First-principles data

1. HfAl2F8 (C2/m), fixed HfGa2F8 cell: r²SCAN B0 45 GPa
2. NaIrF6 (R-3): r²SCAN (remark: doubtful: two programs disagree under PBEsol) unit-cell parameter a 5.181 Å, c 14.88 Å; vs observed: a = 5.37, c = 14.7 Å (powder XRD)
3. TaNb2Cr4Mo (Pmmm): HSE B0 228 GPa
4. ordered Mg0.75Hg0.25Te (P-43m): r²SCAN+SOC intrinsic thermopower at 900 K -493 μV K⁻¹